{"compound": "CsCl-type NiGa", "method": "HSE06", "heat of formation [eV/atom]": -0.4, "measured": "formation enthalpy -89.7 kJ/mol (by high-temperature direct synthesis calorimetry)"}